Simulation summary

crystal, space group, case, method, remark, result, measured
Mg3V2Si4O14, C2/c, -, r2SCAN+U, -, net magnetic moment 0.17 μB per atom, -
CuPt3Y2, P6_3/mmc, -, r2SCAN meta-GGA, -, unscreened plasma energy of free electrons 3.23 eV; least unscreened plasma energy over polarisations 2.75 eV; lowest plasmon 13.28 eV; sunlight absorbed by an opaque piece 41 %; daylight through a 10 nm film 16 %; width of hyperbolic range 0.00 eV, -
Zn2MgO3, Cc, -, HSE06 hybrid DFT, -, computed band gap 3.34 eV, "Zn2MgO3 (alloy, P63mc): band gap = 3.99 eV (film, optical transmission)"
PdPt5S12, C2/m, -, r2SCAN+D3(BJ), -, density 7.091 g/cm³; mean distance to the nearest neighbour 2.384 Å; lattice constant a 6.120 Å; lattice constant b 10.60 Å; lattice constant c 10.78 Å; β of the conventional cell 100.9 °, -
AgCdGaTe3, Cm, electrons, r2SCAN + spin-orbit coupling, "The undoped crystal's own electrons and holes change the coefficient by 10 μV/K or more up to 10¹⁸ per cm³ at 600 K and up to 10¹⁹ at 900 K, and the second set's often at heavier doping and lower temperature too. Those values hang on the gap, and on giving electrons and holes the same relaxation time. r2SCAN usually makes a gap too narrow. HSE06 gives these bands a gap of 0.61 eV", Seebeck coefficient at 600 K (doping 1e+18 per cm³) -198 μV/K; Seebeck coefficient at 600 K (doping 1e+19 per cm³) -174 μV/K; Seebeck coefficient at 600 K (doping 1e+20 per cm³) -123 μV/K, -
Ir2CaO6, P-31m, -, r2SCAN+D3(BJ)-ATM, -, density of states within about 0.2 eV of the Fermi level 0.522 states/eV per atom; spin polarisation near the Fermi level -81.06 %; largest spin moment on one atom 0.916 μB, -
Cs3NpO4(OH)2·3H2O, C2/c, -, r2SCAN meta-GGA, without LO-TO splitting, highest zone-center phonon frequency 3714 cm⁻¹, -
zirconium disulfide, R-3m, "Sc(Zr), in the growth that favours it most", r2SCAN+rVV10 with HSE06 band edges, -, formation energy with Fermi level in mid gap 0.65 eV, -
Na3NpPu2Se6, C2/m, -, r2SCAN+rVV10, -, energy above hull 0.0 meV/atom; cohesive energy 4.42 eV/atom; density 6.63 g/cm³; formation energy with spin-orbit coupling -1.713 eV/atom, -
Bi4Pd2Ba3, C2/m, -, r2SCAN+rVV10, -, permittivity at 633 nm (ε1) 2.7; permittivity at 633 nm (ε2) 12, -
dimanganese boride, I4/mcm, "Co(Mn), 1 in 16", HISS, -, density of states within about 0.4 eV of the Fermi level 0.284 states/eV per atom; spin polarisation near the Fermi level 8.06 %; largest spin moment on one atom 3.170 μB, -
tungsten ditelluride, R3m, -, r2SCAN + spin-orbit coupling, "The undoped crystal's own electrons and holes change the coefficient by 10 μV/K or more up to 10¹⁹ per cm³ at 900 K, and the second set's often at heavier doping and lower temperature too. Those values hang on the gap, and on giving electrons and holes the same relaxation time. r2SCAN usually makes a gap too narrow. HSE06 gives these bands a gap of 0.96 eV", undoped conductivity over relaxation time (600 K) 0.0058 ×10¹⁸ per Ω m s; undoped conductivity over relaxation time (900 K) 0.13 ×10¹⁸ per Ω m s, -
marcasite-type ruthenium diantimonide, Pnnm, "V(Ru), in the growth that favours it most", r2SCAN with HSE06 band edges, further charges may be stable, formation energy with Fermi level at valence band top (charge +2) 2.07 eV; formation energy with Fermi level at valence band top (charge +1) 1.76 eV; formation energy with Fermi level at valence band top (charge 0) 1.51 eV; formation energy with Fermi level at valence band top (charge -1) 2.29 eV, -
Os2BaO6, P-31m, -, optB86b-vdW, -, density of states within about 0.2 eV of the Fermi level 0.565 states/eV per atom, -
Zn2Co3Ta2, R-3m, -, r2SCAN meta-GGA, -, plasma frequency 2.65 eV; rms Fermi velocity 3.32 ×10⁵ m/s; resistivity times mean free path 24.0 ×10⁻¹⁶ Ω m²; lowest plasma frequency 2.31 eV; highest plasma frequency 2.81 eV; resistivity times mean free path along best axis 21.0 ×10⁻¹⁶ Ω m², -
VCoMg14O16, P4/mmm, at 300 K, r2SCAN+U, -, lattice thermal conductivity within one 100 nm grain (a) 13 W/(m K); lattice thermal conductivity within one 100 nm grain (b) 13 W/(m K); lattice thermal conductivity within one 100 nm grain (c) 16 W/(m K), -
Eu2Ba2SbAsO, I4mm, -, r2SCAN+rVV10, -, nearest neighbours (Eu–O) 2.45 Å; nearest neighbours (Ba–O) 2.78 Å; nearest neighbours (Eu–As) 3.23 Å; nearest neighbours (Eu–Sb) 3.38 Å, -
C19H14FeNO3Re, P-1, -, r2SCAN+rVV10, -, nearest neighbours (H–C) 1.08 Å; nearest neighbours (C–O) 1.16 Å; nearest neighbours (N–C) 1.28 Å; nearest neighbours (C–C) 1.42 Å; nearest neighbours (Re–C) 1.90 Å; nearest neighbours (Fe–C) 2.02 Å, -
MgCaSr3, C2/m, -, r2SCAN meta-GGA, -, energy above hull 43 meV/atom; cohesive energy 1.84 eV/atom; density 2.36 g/cm³, -
Nb6HgTe8, P-3, -, r2SCAN+rVV10, -, net magnetic moment 0.00 μB per atom, -
cubic titanium disulfide, -, no spin, r2SCAN+rVV10, -, formation energy -1.50 eV per atom, "TiS2 (hexagonal, P-3m1): formation enthalpy = -407.1 kJ/mol (298 K)"
BaMnS2, P4/nmm, -, HSE06 hybrid DFT, -, computed least direct gap 2.06 eV, -
Mg2FeF6, P42/mnm, -, r2SCAN+U, -, bulk modulus 107 GPa, -
TiLiSi2O6 clinopyroxene, C2/c, -, r2SCAN+U, -, elastic constant (C44) 72.2 GPa; elastic constant (C55) 61.8 GPa; elastic constant (C66) 63.0 GPa; elastic constant (C15) 16.5 GPa; elastic constant (C25) 10.2 GPa; elastic constant (C35) 1.3 GPa, -
Fe2AgCsBr8, P-3, -, r2SCAN+U+rVV10, -, hole mass (in the ab plane) 6.7 m_e; hole mass (along c) 6.3 m_e, -
NiScBC, P4/nmm, -, r2SCAN meta-GGA, -, unscreened plasma energy of free electrons 2.88 eV; least unscreened plasma energy over polarisations 2.59 eV; lowest plasmon 12.26 eV; sunlight absorbed by an opaque piece 49 %; daylight through a 10 nm film 25 %; width of hyperbolic range 0.00 eV, -
Al4GaInN6, P3m1, -, r2SCAN meta-GGA, -, lowest optical phonon at the zone centre (negative if imaginary) 72.06 cm⁻¹; mean lattice thermal conductivity at 300 K 98.42 W/(m K); lattice thermal conductivity across the c axis at 300 K 128.4 W/(m K); mean lattice thermal conductivity at 300 K with a single isotope of each element 100.8 W/(m K), -
Cu2KH3P2O8F2, C2/m, -, r2SCAN meta-GGA, -, nearest neighbours (H–O) 0.97 Å; nearest neighbours (P–O) 1.50 Å; nearest neighbours (P–F) 1.61 Å; nearest neighbours (Cu–O) 1.94 Å; nearest neighbours (K–O) 2.75 Å, -
Zn2K3RbH8, P-3m1, -, r2SCAN meta-GGA, -, electron density of states mass 0.97 m_e; effective density of conduction states at 300 K 2.4e+19 per cm³; distance to the next conduction band 1.24 eV; hole mass 3.5 m_e; hole density of states mass 5.6 m_e; effective density of valence states at 300 K 3.4e+20 per cm³, -
PuRb2O2Cl4, C2/m, -, GGA-PBEsol, -, shortest distance from Pu to its first shell of neighbours 1.750 Å; longest distance from Pu to its first shell of neighbours 1.750 Å, -
Al9Mn2Sr, P6/mmm, -, r2SCAN meta-GGA, "metallic, and in good metals electrons carry most of the heat", bulk over shear modulus 1.43; longitudinal sound speed 6.51 km/s; transverse sound speed 3.92 km/s; mean sound speed 4.33 km/s; Debye temperature 489 K; minimum lattice thermal conductivity 1.1 W/(m K), -
melt-quenched amorphous Ge42Te30S28, -, -, r2SCAN+rVV10, a learned potential made the glass, density 4.501 g/cm³; Young's modulus 25.807 GPa; mean coordination 2.833; mean bond length 2.493 Å; formation energy -0.074 eV/atom, -